Calculated properties

formula  space group  case  method  remark  result  measured
Sc2GaAlO6  P2_1/c  (11-2) slab  r²SCAN  -  surface energy 1.5 J/m²  -
Cu2Hg0.75Co0.25GeS4  I-42m  disordered solid solution  r²SCAN  -  volume 19 Å³ per atom  -
Pd4BiAs2  P4_2/mnm  -  r²SCAN  -  field gradient Vzz (Bi) -10.1 ×10²¹ V/m²; field gradient's asymmetry (Bi) 0.21; quadrupole coupling size (Bi) 103 MHz; highest NQR line (Bi) 17.2 MHz; field gradient Vzz (As) -10.9 ×10²¹ V/m²; field gradient's asymmetry (As) 0.23  -
NiAs-type CoAs  -  -  r²SCAN  -  shear modulus 85.3 GPa; Young's modulus 214 GPa; Poisson ratio 0.26; density 8.21 g/cm³; hydrostatic bulk modulus 146 GPa; universal anisotropy index 0.23  CoAs (MnP-type orthorhombic, Pnma): bulk modulus 123 GPa (high-pressure diffraction); CoAs (Pnma): density 8.22 g/cm³ (300 K)
pyrochlore Tm2Sn2O7  -  -  r²SCAN  without LO-TO splitting  highest zone-center phonon 764 cm⁻¹  -
CsRbCa2Sb2  P4mm  -  GGA-PBEsol  doubtful  hole mass (harmonic mean over directions) 0.959 m_e  -
Mg2Pd2Bi  P4/mbm  -  r²SCAN  -  states at the Fermi level per eV per atom of its element (Pd 4d) 0.18; states at the Fermi level per eV per atom of its element (Bi 6s) 0.057; states at the Fermi level per eV per atom of its element (Bi 6p) 0.64  -
ordered HfAs0.5P0.5  P6_3/mmc  -  r²SCAN  -  plasma energy 3.1 eV; root mean square Fermi speed 0.57 ×10⁶ m/s; coupling weighted logarithmic mean phonon energy 15 meV; coupling weighted root mean square phonon energy 21 meV; lambda times mean square phonon energy 81 meV²; phonon energy below which half of lambda lies 14 meV  -
Al7P5As2  R3m  neutral Al vacancy (site 5 of 7), 56-atom cell  r²SCAN  doubtful: the moment doesn't fit the electron count, so bands are partly filled on this k-mesh  net spin moment of the cell 1.222 μB; largest spin moment on one atom 0.386 μB  -
Ni3Se2(01-12) [R32] deposited on GaF3(10-14) [R-3c]  -  -  r2SCAN+rVV10 with HSE06 band edges  this method failed a lab check: a barrier's change between two metals on one substrate  electron barrier 1.41 eV; hole barrier 6.35 eV  -
Ca3Co4Ga4  I-43m  -  r²SCAN  -  permittivity at 633 nm (ε1) -0.86; permittivity at 633 nm (ε2) 17  -
CdMnTeO6  P-31c  -  r2SCAN+U  -  site moments (Mn) 2.62 μB  -